compound; symmetry; case; theory; result; experiment
titanium vanadium iron arsenide Ti2VFeAs2; Immm; -; r2SCAN; "calculated density 6.66 g/cm³; cohesive energy Ec 4.84 eV/atom; DOS at EF 0.568 per eV per atom"; -
Ca(ClO4)2; P-1; -; r2SCAN; "calculated density 2.43 g/cm³; cohesive energy Ec 3.15 eV/atom"; Ca(ClO4)2 (Pbca): density = 2.65 g/cm³ (298 K)
strontium gold oxide Sr5Au2O8; I4/mmm; -; r2SCAN; heat of formation -2.07 eV/atom; -
LaZn5 intermetallic; P6/mmm; -; r2SCAN; "phonon-limited in-plane resistivity ρab at 300 K 37.77 μΩ·cm; phonon resistivity ρph parallel to c at T = 300 K 22.39 μΩ·cm; dimensionless electron–phonon coupling λel-ph 0.546; electron MFP at 300 K 6.331 nm"; -
HgGa3 intermetallic; R-3m; -; r2SCAN+rVV10; "calculated density 8.80 g/cm³; signed distance to the hull of all other phases (positive above) 132 meV/atom; cohesive energy Ec 2.33 eV/atom; DOS at EF 0.32 per eV per atom"; -
zinc selenide ZnSe; -; -1.6% strain applied along the [001] axis; PBEsol; "polycrystalline transverse sound velocity 2.305 km s⁻¹; elastic-constant Debye temperature TD 273.1 K"; unstrained ZnSe (F-43m): transverse speed of sound = 2.46 km/s, Debye temperature = 278.5 K (from elastic constants, ultrasonic elastic constants at low temperature)
rubidium potassium lead sulfide RbKPb2S3; Cc; -; r2SCAN+rVV10; heat of formation -0.96 eV/atom; -
indium aluminum gallium oxide In2AlGaO6; R3; -; r2SCAN; hole conductivity effective mass (directional harmonic mean) 1.745 mₑ; -